Computed values

W2SeS2Te (Cm); rVV10; energy of formation: -0.5 eV/atom
wurtzite AlN, vacancy–hydrogen defect pair (Vac_Al–H_i); DFT (r2SCAN); transition level above valence band (+1/0): 0.40 eV; transition level above valence band (0/-1): 1.38 eV; transition level above valence band (-1/-2): 1.86 eV
B2 NiTi, at 8 GPa; DFT-PBEsol; volume: 13 Å³/atom; vs experimental value: NiTi (P21/m) at ambient pressure: volume 13.70 Å³/atom (diffraction)
Bi2InS4Cl (C2/m); r²SCAN+rVV10; quadrupole coupling size (In): 90.7 MHz; highest NQR line (In): 14.5 MHz; field gradient Vzz (Cl): -7.93 ×10²¹ V/m²; field gradient's asymmetry (Cl): 0.56; quadrupole coupling size (Cl): 15.7 MHz; highest NQR line (Cl): 8.23 MHz
CsCr3O8 (Pnma); r²SCAN+U; largest atomic moment: 2.31 μB; magnetisation: 0.00 T; lead of parallel spins over the best other order: -7 meV per magnetic atom
Cu2NiSnS4 (C2), 119Sn Mössbauer spectrum; DFT (r2SCAN); isomer shift against CaSnO3 or SnO2 (Sn): 1.73 mm/s; quadrupole splitting (Sn): -0.17 mm/s; field gradient Vzz (Sn): 2.03 ×10²¹ V/m²; field gradient's asymmetry (Sn): 0.46
gamma-SeO2 (Pmc21); r²SCAN+rVV10; energy above hull: 0.0 meV/atom; cohesive energy: 3.55 eV/atom; density: 4.42 g/cm³; vs experimental value: SeO2 (downeyite, P42/mbc): density 4.15 g/cm³
K3Ru2O6 (R3); DFT (r2SCAN); energy above hull: 0.0 meV/atom; cohesive energy: 4.40 eV/atom; density: 3.94 g/cm³
HfFeAl (Imma); DFT (r2SCAN); density: 9.24 g/cm³; energy above competing phases: 9 meV/atom; cohesive energy: 5.26 eV/atom; states at Fermi level: 0.53 per eV per atom
InGeSe (R-3m); r²SCAN+rVV10; hole mass in the heaviest direction: 1.29 mₑ; holes' distance to the next band at their edge: 0.51 eV; holes' least distance to the next band, among the states near their edge: 0.41 eV; distance from the holes' edge to the other spin's: 0.00 eV
In2S3 (Cm); HSE06+D3; mean spacing of the layers: 9.147 Å
MnS2 (R-3m); r²SCAN+rVV10; energy above hull: 0.0 meV/atom; cohesive energy: 4.00 eV/atom; density: 3.57 g/cm³; vs experimental value: MnS2 (Pa-3): density 3.46 g/cm³